Calculated properties

CaZnP (C2/m) by HSE06 → unit-cell edge length a 9.831 Å, b 4.076 Å, c-axis length 6.536 Å, ρ$_{calc}$ 3.523 g cm⁻³, average nearest-neighbor distance ⟨d$_{NN}$⟩ 2.619 Å, β (conventional cell) 100.9 degrees
TaFeO$_{4}$ (#88) by HSE06 → calculated minimum direct band gap 3.56 eV
Mg3Rh2 (P4/mbm) by r2SCAN → real part of the dielectric function at 633 nm -3.1, imaginary permittivity ε″ at 633 nm 17
melt-quenched amorphous Ge$_{36}$Se$_{31}$Sb$_{18}$Si$_{15}$ by r2SCAN+rVV10 (remark: a learned potential made the glass; this method failed its lab check; its conductivities tend to be low) → Allen-Feldman thermal conductivity at 300 K 0.187 W/m-K, thermal diffusivity at 300 K 0.132 mm²/s
Y$_{3}$Gd$_{2}$CaKO$_{5}$Br$_{2}$Cl$_{4}$ (#8) by HSE06 → calculated minimum direct band gap 0.90 eV, ρ$_{calc}$ 3.97 g cm⁻³, energy relative to competing phases 59 meV/atom
TiWCr4 (F-43m) by r2SCAN → unscreened Drude plasma frequency ħω_p 4.10 eV, ħω of the lowest plasmon 10.34 eV, solar absorptance α$_{s}$ (opaque) 38 %, T$_{vis}$ of a 10 nm film 8 %, average interband ε₂ between 800 and 2500 nm 34
ScAl2Si2 (P-3m1) by PBEsol → unit-cell edge length a 4.118 Å, c-axis length 6.167 Å
Ga$_{7}$ZnSr$_{2}$ (#115) by r2SCAN → volume 20.6 A^3/atom
L12 Cu$_{3}$Pd (#221) by r2SCAN → CIELAB lightness L* 83, a* coordinate in CIELAB color space 1, b* coordinate in CIELAB colour space 8, CIELAB chroma C* 8
Ga4Bi3Sb (I4mm) by MS-B86bl → N(E) within ~0.2 eV of E$_{F}$ 0.273 states/eV per atom
DyNiGa (Pnma) by r2SCAN (remark: metallic, and in good metals electrons carry most of the heat) → K/G 3.65, longitudinal acoustic velocity 3.86 km/s, transverse acoustic velocity 1.73 km/s, mean sound velocity v$_{m}$ 1.95 km/s, Debye characteristic temperature 224 K, minimum lattice thermal conductivity 0.60 W/m-K
Cu$_{2}$NaTeCl$_{8}$ (#2) by r2SCAN+U+rVV10 → ⟨q$_{Bader}$⟩(Na) 0.89 e, ⟨q$_{Bader}$⟩(Cu) 0.83 e, ⟨q$_{Bader}$⟩(Te) 1.83 e, ⟨q$_{Bader}$⟩(Cl) -0.55 e
Ca3Ir4Sn4 (I-43m), (100) surface, 8.0 Å film by optB88-vdW (remark: doubtful: it includes the strain energy of another functional's geometry) → E$_{surf}$ 1.28 J m-2
C15 Co$_{2}$Nb (#227), +1% biaxial strain parallel to (001) by MACE-MPA-0 (machine-learned potential) → volume 12.9 A^3/atom; vs expt.: unstrained Co2Nb (Fd-3m): volume 12.95 Å³/atom (diffraction)
Mn2CuSn2 (Pmma) by r2SCAN → resistivity–mean free path product along the worst axis 39.3 ×10⁻¹⁶ Ω m²
FeCaSi$_{4}$O$_{10}$ (#130) by HSE06 → calculated band gap 4.32 eV
IrP$_{3}$O$_{9}$ (#2) by r2SCAN → C$_{24}$ -6.0 GPa, C$_{25}$ -12.6 GPa, C$_{26}$ 1.6 GPa, C$_{34}$ 3.2 GPa, C$_{35}$ -13.2 GPa, C$_{36}$ -6.4 GPa
Co$_{3}$La$_{2}$ (#64) by r2SCAN → Drude plasma frequency 2.20 eV, Fermi velocity v$_{F}$ (rms) 2.32 ×10⁵ m/s, ρλ 25.3 ×10⁻¹⁶ Ω m², plasma frequency along the direction where it is lowest 1.30 eV, largest principal plasma frequency 2.61 eV, electrical resistivity times electron mean free path (ρ·λ) for transport along the best axis 18.6 ×10⁻¹⁶ Ω m²
Ba2SiSe4 (P21/m), (10-1) surface by r2SCAN+rVV10 → surface ionization potential (IP) 4.33 eV
VAl$_{3}$O$_{4}$Cl$_{4}$ (#42) by BEEF-vdW → volume 16.3 A^3/atom
C15H24CrN3 (R3) by r2SCAN+rVV10 → net magnetic moment μ 0.07 μB/atom
AlInN$_{2}$ (#33), electrons in the conduction band by r2SCAN + SOC → absolute Seebeck coefficient S(T = 900 K) at doping level N = 1e+18 cm⁻³ -446 μV K⁻¹, absolute Seebeck coefficient S(T = 900 K) at doping level N = 1e+19 cm⁻³ -253 μV K⁻¹, absolute Seebeck coefficient S(T = 900 K) at doping level N = 1e+20 cm⁻³ -97 μV K⁻¹
ZnMgLiF$_{6}$ (#102) by HSE06 → calculated minimum direct band gap 0.84 eV
Sn$_{4}$GaZnCo$_{6}$ (#191) by PET-OMat-S (machine-learned potential) → lowest optical phonon frequency at Γ (imaginary shown as negative) 53.56 cm-1